Calculated properties

Pb2RuTaO6 (space group P4/mmm, tetragonal), at a pressure of 15 GPa | PBEsol+DMFT | γel: 20.85 mJ/(mol K²)
cubic Laves phase YCo2 (space group Fd-3m) | PBEsol+DMFT | γel: 11.886 mJ/(mol K²); vs experimental value: Sommerfeld coefficient 36.3 mJ/(mol K²)
VNi2Zn (space group Cmmm, orthorhombic) | PBEsol+DMFT | γel: 8.920 mJ/(mol K²)
TaNbSe (space group P4/nmm, tetragonal) | PBEsol+DMFT | γel: 4.941 mJ/(mol K²)
Y2ZrCo2 (space group Immm, orthorhombic) | PBEsol+DMFT | γel: 11.905 mJ/(mol K²)
Ba4Cu3SnO9 (space group Pm-3n, cubic) | r2SCAN | vibrational contribution to the entropy at 50 K: 32 J/(mol K) | vibrational contribution to the entropy at 100 K: 122 J/(mol K) | vibrational contribution to the entropy at 200 K: 299 J/(mol K) | vibrational contribution to the entropy at 298 K: 435 J/(mol K) | vibrational contribution to the entropy at 600 K: 707 J/(mol K) | vibrational contribution to the entropy at 1000 K: 918 J/(mol K)
Mo2TiSe6 (space group P-31m, trigonal), constrained to the Zr2TiSe6 lattice | PBEsol+DMFT | γel: 41.247 mJ/(mol K²)
CaCdPb (space group P-62m, hexagonal) | r2SCAN | energy above the convex hull: 8 meV per atom | cohesive energy per atom: 2.50 eV per atom | D(EF): 0.18 per eV per atom | unrenormalized Sommerfeld coefficient γ0: 1.26 mJ/(mol K²) | crystallographic density Dx: 7.17 g cm⁻³ | formation energy with SOC: -0.524 eV per atom
Sn4AsTe2Se (space group P2/m) | r2SCAN+rVV10 | energy above the convex hull: 41 meV per atom | cohesive energy per atom: 3.32 eV per atom | D(EF): 0.33 per eV per atom | unrenormalized Sommerfeld coefficient γ0: 6.24 mJ/(mol K²) | crystallographic density Dx: 6.55 g cm⁻³ | formation energy with SOC: -0.234 eV per atom
ordered MoS0.4Se0.8Te0.8 (space group P3m1, trigonal) | PBEsol+DMFT | γel: 2.457 mJ/(mol K²)
LiNbO3-type FeScO3 | r2SCAN+U | vibrational contribution to the entropy at 50 K: 2.5 J/(mol K) | vibrational contribution to the entropy at 100 K: 14.5 J/(mol K) | vibrational contribution to the entropy at 200 K: 50.5 J/(mol K) | vibrational contribution to the entropy at 298 K: 84.5 J/(mol K) | vibrational contribution to the entropy at 600 K: 159.5 J/(mol K) | vibrational contribution to the entropy at 1000 K: 220.5 J/(mol K)
La4NiIr2 (space group C2/m, monoclinic) | r2SCAN | energy above the convex hull: 31 meV per atom | cohesive energy per atom: 5.54 eV per atom | D(EF): 0.81 per eV per atom | unrenormalized Sommerfeld coefficient γ0: 13.44 mJ/(mol K²) | crystallographic density Dx: 8.42 g cm⁻³ | formation energy with SOC: -0.572 eV per atom
M'-lutetium orthotantalate (LuTaO4) (space group P2/c, monoclinic) | r2SCAN | isochoric molar heat capacity at 50 K: 21.0 J/(mol K) | isochoric molar heat capacity at 100 K: 50.4 J/(mol K) | isochoric molar heat capacity at 200 K: 90.6 J/(mol K) | isochoric molar heat capacity at 298 K: 113.4 J/(mol K) | isochoric molar heat capacity at 600 K: 138.0 J/(mol K) | isochoric molar heat capacity at 1000 K: 145.2 J/(mol K)
SrCa2WN4 (space group Pbca, orthorhombic) | r2SCAN | vibrational contribution to the entropy at 50 K: 15.2 J/(mol K) | vibrational contribution to the entropy at 100 K: 52.8 J/(mol K) | vibrational contribution to the entropy at 200 K: 127.2 J/(mol K) | vibrational contribution to the entropy at 298 K: 185.6 J/(mol K) | vibrational contribution to the entropy at 600 K: 306.4 J/(mol K) | vibrational contribution to the entropy at 1000 K: 404.0 J/(mol K)
SrNiPdSi (space group P-6m2) | PBEsol+DMFT | γel: 6.348 mJ/(mol K²)
ordered Ca2Co2Si0.5Ge0.5N (space group C2/m, monoclinic) | PBEsol+DMFT | γel: 11.670 mJ/(mol K²)
Lu2VO5 (space group Pnma, orthorhombic) | PET-OMat, harmonic, at constant volume, on a structure that the potential relaxed and DFT didn't | harmonic phonon heat capacity at 298 K calculated with a machine-learned potential: 155.2 J/(mol K)
LuNb6Cl18 (space group R-3, rhombohedral) | r2SCAN+rVV10 | vibrational contribution to the entropy at 50 K: 72 J/(mol K) | vibrational contribution to the entropy at 100 K: 235 J/(mol K) | vibrational contribution to the entropy at 200 K: 538 J/(mol K) | vibrational contribution to the entropy at 298 K: 755 J/(mol K) | vibrational contribution to the entropy at 600 K: 1168 J/(mol K) | vibrational contribution to the entropy at 1000 K: 1482 J/(mol K)
Zr2TiRh4As4 (space group Pm, monoclinic) | r2SCAN | energy above the convex hull: 95 meV per atom | cohesive energy per atom: 5.40 eV per atom | D(EF): 0.73 per eV per atom | unrenormalized Sommerfeld coefficient γ0: 18.9 mJ/(mol K²) | crystallographic density Dx: 8.38 g cm⁻³
MgPd6As2 (space group C2/m, monoclinic) | r2SCAN | energy above the convex hull: 57 meV per atom | cohesive energy per atom: 3.99 eV per atom | D(EF): 0.34 per eV per atom | unrenormalized Sommerfeld coefficient γ0: 7.20 mJ/(mol K²) | crystallographic density Dx: 9.70 g cm⁻³
NiMn2N3 (space group Immm) | r2SCAN, harmonic, at constant volume | constant-volume heat capacity at 298 K (r2SCAN, harmonic approximation): 119.4 J/(mol K)
Ba2Ga5Ge (space group Cmcm) | r2SCAN | energy above the convex hull: 67 meV per atom | cohesive energy per atom: 3.26 eV per atom | D(EF): 0.30 per eV per atom | unrenormalized Sommerfeld coefficient γ0: 5.68 mJ/(mol K²) | crystallographic density Dx: 5.77 g cm⁻³
Ba3STe2 (space group P-3m1, trigonal) | PBEsol | lowest zone-center optical phonon frequency (negative if imaginary): 56.04 cm^-1 | direction-averaged CLTE at room temperature: 14.40 10⁻⁶/K | Gruneisen gamma at room temperature: 1.468 | Cp at room temperature: 149.52 J/(mol K) | standard entropy at 298.15 K: 280.80 J/(mol K) | average high-frequency dielectric constant: 5.985
BaV10S16 (space group P-1) | r2SCAN | energy above the convex hull: 4 meV per atom | cohesive energy per atom: 4.89 eV per atom | D(EF): 0.18 per eV per atom | unrenormalized Sommerfeld coefficient γ0: 11.3 mJ/(mol K²) | crystallographic density Dx: 3.80 g cm⁻³